Simulation summary

Task: estimate the DD-r2SCANH result for Li2MgTiO4 (space group I-4m2).
Answer: calculated band gap 4.28 eV

Task: estimate the HSE06 result for BaS2 (barium disulfide) (space group C2/c).
Answer: calculated band gap 2.73 eV
Experiment gives BaS2 (C2/c) a band gap of 2.72 eV (nanostructure, diffuse reflectance).

Q: What does r2SCAN+rVV10 give for Li4NbS2Cl3 (space group P63/mmc)?
A: The calculated band gap is 1.15 eV.

Task: estimate the HSE06 result for Tl2Ba3N4 (space group Pnna).
Answer: calculated band gap 1.51 eV

Task: estimate the r2SCAN result for Zr4P3Te (space group P6_3/mmc).
Answer: calculated band gap 0.00 eV

Task: estimate the r2SCAN result for GaAlInN3 (space group P3m1).
Answer: calculated band gap 2.02 eV

Q: What does HSE06@PBE give for cubic cesium calcium bromide?
A: The calculated band gap is 5.68 eV.

Q: What does PBE give for CdZnS2 (space group P-4m2)?
A: The calculated band gap is 1.36 eV.

Q: What does PBE give for MnAlSi (space group I4mm)?
A: The calculated band gap is 0.49 eV.

Task: estimate the r2SCAN result for ZrGa3 (space group I4/mmm).
Answer: calculated band gap 0.00 eV

Q: What does PBEsol give for cubic potassium hexabromoosmate (+2% uniaxial strain along [001])?
A: The calculated band gap is 0.00 eV.

Task: estimate the HSE06 result for LuScN2 (space group P4/mmm).
Answer: calculated band gap 0.79 eV

Task: estimate the HSE06 result for LaO(OH) (lanthanum oxyhydroxide) (space group Pca2_1).
Answer: calculated band gap 5.85 eV

Q: What does r2SCAN give for PrZn (space group Pm-3m) (remark: 4f levels left out)?
A: The calculated band gap is 0.00 eV.

Task: estimate the r2SCAN result for LiZnN (lithium zinc nitride) (space group F-43m).
Answer: calculated band gap 1.05 eV
Measurements on it find a band gap of 1.91 eV (at an unstated temperature).

Task: estimate the r2SCAN+D4 result for TiNF (space group P4/nmm).
Answer: calculated band gap 1.64 eV